Simulation summary

In experiments on Cu3VS4 (P-43m), the optical gap is 1.3 eV (at an unstated temperature, by infrared absorption). sulvanite Cu$_{3}$VS$_{4}$ in P-43m, no. 215 was studied in DD-r2SCANH with spin-orbit coupling, where its calculated electronic band gap equals 2.14 eV.